Computed values

YPd2Sn2 (I4/mmm) was studied in AM05, where its theoretical band gap equals 0.00 eV.
Ta3PtS4Te4 (R3m) was studied in DFT-LDA, where its density of states N(E) averaged over approximately E_F ± 0.4 eV equals 0.621 states/eV per atom.
Within r²SCAN + spin-orbit coupling, holes in MgAuO2 (Cmmm) (remark: The undoped crystal's own electrons and holes change the coefficient by 10 μV/K or more up to 10²⁰ per cm³ at 300 K, up to 10²⁰ at 600 K and up to 10²¹ at 900 K, and the second set's often at heavier doping and lower temperature too. Those values, of which some even have their sign reversed, hang on the overlap, and on giving electrons and holes the same relaxation time. r2SCAN can close a real gap. HSE06 gives these bands a gap of 0.37 eV) is found to have a Seebeck coefficient (1e+18 cm⁻³ doping, 900 K) of 27 μV K⁻¹, a Seebeck coefficient (1e+19 cm⁻³ doping, 900 K) of 28 μV K⁻¹, a Seebeck coefficient (1e+20 cm⁻³ doping, 900 K) of 33 μV K⁻¹ and a Seebeck coefficient (1e+21 cm⁻³ doping, 900 K) of 65 μV K⁻¹.
Within r2SCAN meta-GGA, F5PdPt (C2/c, monoclinic) is found to have an average Bader volume of Pd of 14.2 Å^3, an average Bader volume of Pt of 15.0 Å^3 and an average Bader volume of F of 13.7 Å^3.
Experiment gives Ge6Mn6Zr (P6/mmm) a volume of 14.27 Å³/atom (diffraction). Within r2SCAN meta-GGA, Ge6Mn6Zr (Immm, orthorhombic) is found to have an average volume per atom of 14.2 Å³/atom.
Within r²SCAN+rVV10, Ag2SiO3 (001) covered by ZrN (100) (remark: this method failed a lab check: work of separation) is found to have a separation work of 2.35 J m⁻².
AcGaSe3 (C2/m) was studied in r²SCAN+rVV10, where its average volume per atom equals 27.8 Å³/atom.
Experimentally, C26H34N4 (P-1) at ambient pressure has a volume of 8.30 Å³/atom (173 K, diffraction). C26H34N4 (P-1) (at 3 GPa) was studied in HSE06+D3, where its average volume per atom equals 6.9 Å³/atom.
Within r²SCAN with HSE06 band edges, antisite C on the Al sublattice (C_Al) in Al4C4Si (P6_3mc, hexagonal) (Wyckoff position 2a (0, 0, 0)) (remark: further charges may be stable) is found to have a no. of unpaired electrons for defect charge +1 of 0.00 and a no. of unpaired electrons for defect charge 0 of 1.
Within r2SCAN meta-GGA, Ba3TaO6 (C2/m) is found to have a Curie temperature T_C of 87 K, a T_ord (mean field) of 159 K, a paramagnetic Curie temperature θ_p of 159 K and a bandwidth of the spin-wave dispersion of 290 meV.
The (01-1) surface plane of Ba3O11Te4 (P-1, triclinic) (O-terminated, with O, half a layer of O, Te and Te beneath, from the bulk band edges) was studied in HSE06 hybrid DFT, where its CBM depth below vacuum equals 2.09 eV.
Within r2SCAN meta-GGA, Cu2O9Sr3Ta (P-3m1, trigonal) (remark: metallic, and in good metals electrons carry most of the heat) is found to have a bulk modulus divided by modulus of rigidity of 1.88, a longitudinal sound velocity v_L of 6.34 km/s, a S-wave velocity V_S of 3.54 km/s, a mean sound velocity v_m of 3.94 km/s, a θ_D of 515 K and a theoretical minimum κ_L of 1.4 W/m·K.
Within rVV10, a two-dimensional crystal of ThNI (thorium nitride iodide) (P4/nmm, tetragonal) (N = 3 layers) is found to have a cleavage energy E_cl of 0.37 J m⁻².
ordered Mn2In2Se2.5S2.5 (Cm, monoclinic) was studied in r²SCAN+rVV10, where its hole eff. mass (b direction) equals 0.45 m_e and its m_h* (∥ c) equals 3.1 m_e.
FeAl3 (Cmcm) was studied in r2SCAN meta-GGA, where its color coordinate L* equals 71, its color coordinate a* equals -2, its CIE b* equals -1 and its C* value in CIELAB color space equals 3.
PtSc2Zn2 (Cmmm, orthorhombic) was studied in r2SCAN meta-GGA, where its mean Bader charge on scandium atoms equals 1.57 e, its mean Bader charge on platinum atoms equals -1.85 e and its mean Bader charge on zinc atoms equals -0.64 e.